| Compound | Symmetry | Case | Theory | Remark | Electron-phonon coupling strength λ | Mean free path of electrons at 300 K [nm] | experiment |
|---|---|---|---|---|---|---|---|
| ordered Ta0.5Nb0.5W0.5Mo0.5 | F-43m | - | r2SCAN meta-GGA | - | 0.273 | 15.14 | - |
| Ba2SrNa | Pmmm | on the lattice of Ba2SrCa | DFT (PBEsol) | - | 0.299 | 6.319 | - |
| Lu3InN (lutetium indium nitride) | Pm-3m | cell parameters taken from Sc3InN | r2SCAN meta-GGA | - | 0.205 | 12.06 | - |
| Ta2NbMoP4 (tantalum niobium molybdenum phosphide) | Pmm2 | - | r2SCAN meta-GGA | - | 0.198 | 10.15 | - |
| Pd1 Se1 Te1 | Pmn21 | - | r2SCAN meta-GGA | - | 0.715 | 3.946 | - |
| HfTaN | Pmn21 | - | r2SCAN meta-GGA | - | 0.185 | 13.99 | - |
| Sc-Rh-Cu compound ScRhCu4 | F-43m | cell parameters taken from TiRhCu4 | DFT (PBEsol) | - | 0.259 | 6.657 | - |
| Ba2GaSi (barium gallium silicide) | Amm2 | - | r2SCAN meta-GGA | doubtful | 1.124 | 1.811 | - |
| PdTe | Cmcm | - | r2SCAN meta-GGA | - | 0.340 | 9.240 | PdTe (P63/mmc): electron–phonon coupling constant 0.7 (polycrystal, by McMillan's formula, McMillan formula from Tc and a Debye temperature of 200 K) |